DFT results

With r2SCAN+DMFT at 600 K, paramagnetic, we obtain for HfNbO₄ (space group I4₁md) (double counting: following, bands: r2scan, kelvin: 600) an energy gap from paramagnetic DMFT of 0.0 eV, a largest screened local moment along one axis from paramagnetic DMFT of 0.67 Bohr magnetons and a highest DMFT-calculated instantaneous local moment along the quantization axis of 1.47 Bohr magnetons. With PBEsol+DMFT at 600 K, paramagnetic, we obtain for Fe₃CrO₆ (space group Ia3̄) (double counting: following, kelvin: 600) an energy gap from paramagnetic DMFT of 2.3 eV, a largest screened local moment along one axis from paramagnetic DMFT of 4.73 Bohr magnetons and a highest DMFT-calculated instantaneous local moment along the quantization axis of 4.75 Bohr magnetons. Calculations on LaMn₂Si₂ (space group I4/mmm) (double counting: fixed, bands: pbesol, kelvin: 600) with PBEsol+DMFT at 600 K with a fixed double counting, paramagnetic yield an energy gap from paramagnetic DMFT of 0.0 eV, a long-time local moment from DMFT of 3.05 Bohr magnetons and an instantaneous local moment (DFT+DMFT) of 3.33 Bohr magnetons. With PBEsol+DMFT at 600 K with a fixed double counting, paramagnetic, we obtain for Ti₄Mo₂Mn₇ (space group R3̄m) (double counting: fixed, bands: pbesol, kelvin: 600) an energy gap from paramagnetic DMFT of 0.0 eV, a ratio of the DMFT effective mass to the band mass of 1.43, a Sommerfeld constant per formula unit calculated within DMFT of 69.6 mJ/(mol K²), a largest screened local moment along one axis from paramagnetic DMFT of 0.45 Bohr magnetons and a highest DMFT-calculated instantaneous local moment along the quantization axis of 2.03 Bohr magnetons. Calculations on β-divanadium nitride (double counting: fixed, bands: pbesol, kelvin: 600) with PBEsol+DMFT at 600 K with a fixed double counting, paramagnetic yield an energy gap from paramagnetic DMFT of 0.0 eV, a ratio of the DMFT effective mass to the band mass of 1.27, a Sommerfeld constant per formula unit calculated within DMFT of 5.0 mJ/(mol K²), a largest screened local moment along one axis from paramagnetic DMFT of 0.15 Bohr magnetons and a highest DMFT-calculated instantaneous local moment along the quantization axis of 1.80 Bohr magnetons. Calculations on NiCuAu₂ (space group P4/mmm) (double counting: fixed, bands: r2scan, kelvin: 600) with r2SCAN+DMFT at 600 K with a fixed double counting, paramagnetic yield an energy gap from paramagnetic DMFT of 0.0 eV, a largest screened local moment along one axis from paramagnetic DMFT of 0.17 Bohr magnetons and a highest DMFT-calculated instantaneous local moment along the quantization axis of 0.96 Bohr magnetons. With PBEsol+DMFT at 600 K with a fixed double counting, paramagnetic, we obtain for ErCrCoSi₂ (space group P4/nmm) (double counting: fixed, bands: pbesol, kelvin: 600) (remark: 4f levels left out; 4f moments left out) an energy gap from paramagnetic DMFT of 0.0 eV, a ratio of the DMFT effective mass to the band mass of 3.10, a Sommerfeld constant per formula unit calculated within DMFT of 39.5 mJ/(mol K²), a long-time local moment from DMFT of 1.78 Bohr magnetons and an instantaneous local moment (DFT+DMFT) of 2.66 Bohr magnetons. Calculations on Y₃Fe₄Ge₂Si₄ (space group Cmmm) (double counting: fixed, bands: r2scan, kelvin: 600) with r2SCAN+DMFT at 600 K with a fixed double counting, paramagnetic yield an energy gap from paramagnetic DMFT of 0.0 eV, a ratio of the DMFT effective mass to the band mass of 1.50, a Sommerfeld constant per formula unit calculated within DMFT of 42.5 mJ/(mol K²), a largest screened local moment along one axis from paramagnetic DMFT of 0.50 Bohr magnetons and a highest DMFT-calculated instantaneous local moment along the quantization axis of 1.74 Bohr magnetons. With r2SCAN+DMFT at 600 K with a fixed double counting, paramagnetic, we obtain for Mn2Al3 (space group P4132) (double counting: fixed, bands: r2scan, kelvin: 600) an energy gap from paramagnetic DMFT of 0.0 eV, a largest screened local moment along one axis from paramagnetic DMFT of 0.54 Bohr magnetons and a highest DMFT-calculated instantaneous local moment along the quantization axis of 2.08 Bohr magnetons. As measured, Mn2Al3 (phase not stated) has a band gap of 0 eV (metallic, no gap). Calculations on HfNbMn₄ (space group R3m) (double counting: fixed, bands: r2scan, kelvin: 600) with r2SCAN+DMFT at 600 K with a fixed double counting, paramagnetic yield an energy gap from paramagnetic DMFT of 0.0 eV, a largest screened local moment along one axis from paramagnetic DMFT of 1.05 Bohr magnetons and a highest DMFT-calculated instantaneous local moment along the quantization axis of 2.30 Bohr magnetons. Calculations on Fe₂SbTe (space group P6̄m2) (double counting: fixed, bands: r2scan, kelvin: 600) with r2SCAN+DMFT at 600 K with a fixed double counting, paramagnetic yield an energy gap from paramagnetic DMFT of 0.0 eV, a largest screened local moment along one axis from paramagnetic DMFT of 1.29 Bohr magnetons and a highest DMFT-calculated instantaneous local moment along the quantization axis of 2.05 Bohr magnetons. With r2SCAN+DMFT at 600 K with a fixed double counting, paramagnetic, we obtain for Ti₇Mn₈Ga (space group Pm3̄m) (double counting: fixed, bands: r2scan, kelvin: 600) an energy gap from paramagnetic DMFT of 0.0 eV. Calculations on Lu3Sc3V6Ge5Si (space group Imm2) (double counting: fixed, bands: pbesol, kelvin: 600) with PBEsol+DMFT at 600 K with a fixed double counting, paramagnetic yield an energy gap from paramagnetic DMFT of 0.0 eV, a ratio of the DMFT effective mass to the band mass of 1.47, a Sommerfeld constant per formula unit calculated within DMFT of 88.2 mJ/(mol K²), a largest screened local moment along one axis from paramagnetic DMFT of 0.85 Bohr magnetons and a highest DMFT-calculated instantaneous local moment along the quantization axis of 2.09 Bohr magnetons. Calculations on Fe₂MnSn (space group Cmcm) (double counting: fixed, bands: r2scan, kelvin: 600) with r2SCAN+DMFT at 600 K with a fixed double counting, paramagnetic yield an energy gap from paramagnetic DMFT of 0.0 eV, a largest screened local moment along one axis from paramagnetic DMFT of 2.93 Bohr magnetons and a highest DMFT-calculated instantaneous local moment along the quantization axis of 3.26 Bohr magnetons. Calculations on MoRu₄Ga₃ (space group Im3̄m) (double counting: fixed, bands: r2scan, kelvin: 600) with r2SCAN+DMFT at 600 K with a fixed double counting, paramagnetic yield an energy gap from paramagnetic DMFT of 0.0 eV, a ratio of the DMFT effective mass to the band mass of 1.12, a Sommerfeld constant per formula unit calculated within DMFT of 11.1 mJ/(mol K²), a long-time local moment from DMFT of 0.07 Bohr magnetons and an instantaneous local moment (DFT+DMFT) of 1.663 Bohr magnetons. Calculations on Sr2LaV2O7 (space group I4/mmm) (double counting: following, kelvin: 600) with r2SCAN+DMFT at 600 K, paramagnetic yield an energy gap from paramagnetic DMFT of 0.0 eV. Calculations on NbCr2C2 (space group P-3m1) (u: 5.4, double counting: fixed, bands: pbesol, kelvin: 600) with PBEsol+DMFT at 600 K with U = 5.4 eV and a fixed double counting, paramagnetic yield an energy gap from paramagnetic DMFT of 0.0 eV, a ratio of the DMFT effective mass to the band mass of 1.94, a Sommerfeld constant per formula unit calculated within DMFT of 19.5 mJ/(mol K²), a largest screened local moment along one axis from paramagnetic DMFT of 0.89 Bohr magnetons and a highest DMFT-calculated instantaneous local moment along the quantization axis of 2.21 Bohr magnetons. Calculations on Co2PdPtGe2 (space group Amm2) (double counting: fixed, bands: r2scan, kelvin: 600) with r2SCAN+DMFT at 600 K with a fixed double counting, paramagnetic yield an energy gap from paramagnetic DMFT of 0.0 eV, a largest screened local moment along one axis from paramagnetic DMFT of 0.55 Bohr magnetons and a highest DMFT-calculated instantaneous local moment along the quantization axis of 1.46 Bohr magnetons. Calculations on Y4Fe6NiSi9 (space group C2) (double counting: fixed, bands: pbesol, kelvin: 600) with PBEsol+DMFT at 600 K with a fixed double counting, paramagnetic yield an energy gap from paramagnetic DMFT of 0.0 eV, a ratio of the DMFT effective mass to the band mass of 1.63, a Sommerfeld constant per formula unit calculated within DMFT of 80.9 mJ/(mol K²), a largest screened local moment along one axis from paramagnetic DMFT of 0.88 Bohr magnetons and a highest DMFT-calculated instantaneous local moment along the quantization axis of 1.90 Bohr magnetons. Calculations on Mn2FeS3 (space group I-4m2) (double counting: following, bands: pbesol, kelvin: 600) with PBEsol+DMFT at 600 K, paramagnetic yield an energy gap from paramagnetic DMFT of 2.2 eV, a largest screened local moment along one axis from paramagnetic DMFT of 4.75 Bohr magnetons and a highest DMFT-calculated instantaneous local moment along the quantization axis of 4.77 Bohr magnetons. Calculations on VNiSi (space group Pnma) with r2SCAN+DMFT at 600 K with a fixed double counting, paramagnetic yield an energy gap from paramagnetic DMFT of 0.0 eV, a ratio of the DMFT effective mass to the band mass of 1.36, a Sommerfeld constant per formula unit calculated within DMFT of 7.3 mJ/(mol K²), a highest DMFT-calculated instantaneous local moment along the quantization axis of 1.91 Bohr magnetons and a largest screened local moment along one axis from paramagnetic DMFT of 0.35 Bohr magnetons. Calculations on Heusler Co₂MnGa (space group Fm3̄m) (u: 3.0, double counting: fixed, bands: pbesol, kelvin: 600) with PBEsol+DMFT at 600 K with U = 3 eV and a fixed double counting, paramagnetic yield an energy gap from paramagnetic DMFT of 0.0 eV, a largest screened local moment along one axis from paramagnetic DMFT of 3.10 Bohr magnetons and a highest DMFT-calculated instantaneous local moment along the quantization axis of 3.36 Bohr magnetons. Experimentally, Co2MnGa (Fm-3m) has a band gap of 0 eV (a metal, no gap). With r2SCAN+DMFT at 600 K with a fixed double counting, paramagnetic, we obtain for marcasite-type cobalt diselenide (double counting: fixed, bands: r2scan, kelvin: 600) an energy gap from paramagnetic DMFT of 0.0 eV, a largest screened local moment along one axis from paramagnetic DMFT of 0.69 Bohr magnetons and a highest DMFT-calculated instantaneous local moment along the quantization axis of 1.47 Bohr magnetons. In the lab, CoSe2 (Pa-3) shows a band gap of 0 eV (a metal, no gap). Calculations on Mn₃As (space group Cmcm) with PBEsol+DMFT at 600 K with a fixed double counting, paramagnetic yield an energy gap from paramagnetic DMFT of 0.0 eV, a highest DMFT-calculated instantaneous local moment along the quantization axis of 3.79 Bohr magnetons and a largest screened local moment along one axis from paramagnetic DMFT of 3.70 Bohr magnetons.